wurtzite-stannite Cu₂CdSiSe₄ | r2SCAN | max(⟨m_e*⟩, ⟨m_h*⟩): 0.83 m_e
NbGa₃ (space group I4/mmm, no. 139) | r2SCAN | volume per atom: 15.7 Å^3/atom [experiment: volume = 15.65 Å³/atom (293 K, diffraction)]
HfPtZn (space group Cmcm) | r2SCAN | mass per unit volume: 14.26 g/cm³ | energy relative to the most stable decomposition products: -51 meV per atom | cohesion energy: 5.41 eV per atom | density of states at the Fermi level: 0.40 per eV per atom
Pb4MnS2Te3 (space group C2/m), +3% biaxial strain in the (001) plane, other dimensions held | PBEsol | maximum local spin moment: 4.227 μB | strain energy: 13.23 meV per atom | mean in-plane stress σ_∥ (positive = tensile): 2.371 GPa
NaCl-type calcium selenide, uniaxial [001] strain of +3%, laterally clamped | HSE06 | theoretical direct band gap: 3.999 eV [experiment: unstrained CaSe (NaCl type, Fm-3m): smallest direct gap = 4.9 eV (single crystal, 2 K, direct gap at X point)]
Ba2HfReO6 (space group Fm-3m) | r2SCAN | E_form: -2.98 eV per atom
Ba₅O₄(O₂) (space group Cm, no. 8) | r2SCAN | energy relative to the most stable decomposition products: 9 meV per atom
Eu2Ir2Sn (space group Cmmm) | r2SCAN | mass per unit volume: 10.99 g/cm³ | energy relative to the most stable decomposition products: 101 meV per atom | cohesion energy: 4.95 eV per atom | density of states at the Fermi level: 1.11 per eV per atom
Ca₃IrPt₂Cd₃ (space group P6̄2m, no. 189) | r2SCAN | volume per atom: 21.8 Å^3/atom
Li₂MnF₅ (space group C2/c, no. 15) | r²SCAN+U | mass per unit volume: 3.24 g/cm³ | energy relative to the most stable decomposition products: -1 meV per atom
CuPt-type In₀.₅Al₀.₅P | PET-OMAD-S (machine-learned potential) | Hill-averaged shear modulus G_H: 33.89 GPa | Young's modulus (Voigt–Reuss–Hill average): 88.07 GPa | single-crystal elastic constant C11: 124.9 GPa | single-crystal elastic constant C12: 50.21 GPa | single-crystal elastic constant C13: 42.79 GPa | single-crystal elastic constant C33: 136.9 GPa
LiNbF₆ (lithium hexafluoroniobate) (space group R3̄, no. 148) | HSE06 | theoretical minimum direct energy gap: 7.67 eV
ZrVAs₂Cl₂ (space group Pm, no. 6), 2D slab, thickness of 2 layers | PBE+D3(BJ) | energy of cleavage: 0.47 J/m2
2H-silicon carbide | r2SCAN | volume per atom: 10.3 Å^3/atom [experiment: volume = 10.34 Å³/atom (diffraction)]
AgCuSn (space group F4̄3m, no. 216) | revPBE | lowest ω_opt(Γ) (< 0 if imaginary): 108.7 cm⁻¹
CsVF6 (space group R-3) | r2SCAN | volume per atom: 17.0 Å^3/atom
YScGaN₃ (space group P3m1, no. 156), biaxially strained by -1.5% in the (0001) plane | mBJ | harmonic mean of the directional hole effective masses: 0.761 m_e
LaI₃ (lanthanum iodide) (space group R3̄, no. 148), 2D slab, thickness of 2 layers | r²SCAN+D3(BJ) | energy of cleavage: 0.15 J/m2
LaNi₅Ga₃ (space group Cmcm, no. 63) | r2SCAN | mass per unit volume: 7.88 g/cm³ | energy relative to the most stable decomposition products: 41 meV per atom | cohesion energy: 4.38 eV per atom | density of states at the Fermi level: 0.55 per eV per atom
beta-cristobalite silica (space group I4̄2d, no. 122), under an applied pressure of 4 GPa | HSE06@PBE | theoretical electronic band gap: 8.29 eV [experiment: SiO2 (amorphous, fused silica) at ambient pressure: band gap = 9.0 eV (298 K)]
ScSbO4 (space group P2/c), temperature: 300 | Boltzmann equation in PET-MAD, on a structure that the potential relaxed and DFT didn't | coherence fraction κ_C/κ_L at 300 K (MLIP, BTE): 2 % | four-phonon scattering fraction for heat-carrying phonons at 300 K (BTE, MLIP): 2 % | phonon mean free path at 50% cumulative lattice thermal conductivity at 300 K (BTE, machine-learning potential): 50.1 nm
CuAu-ordered GaP₀.₅As₀.₅, biaxially strained by +1.5% in the (001) plane | PET-MAD-S 1.6+D3(BJ) (machine-learned potential) | strain energy: 3.375 meV per atom | mean in-plane stress σ_∥ (positive = tensile): 1.677 GPa
GeSb (germanium antimonide) (space group Fm3̄m, no. 225) | r2SCAN | solar absorptivity of a planar surface: 9 % | plasmonic quality factor −ε_1/ε_2 at 532 nm: 3.48 | R(532 nm): 91 % | T_vis (daylight, 10 nm thick film): 15 % | absolute reflectance anisotropy between polarizations at 532 nm: 0 points
LiMgPtIn (space group F4̄3m, no. 216) | r2SCAN | electrical resistivity due to phonon scattering at 300 K in the direction of highest conductivity, calculated with r²SCAN: 6.04 μΩ·cm | resistivity anisotropy ρ_max/ρ_min (r2SCAN): 1 | phonon-limited resistivity at 77 K from the Ziman formula (r2SCAN): 1.07 μΩ·cm | phonon-limited (1/ρ)(dρ/dT) at T = 300 K from r2SCAN: 0.364 % per K | τ_Drude (300 K, r2SCAN): 14.2 fs | Drude plasma frequency calculated with r2SCAN: 7.55 eV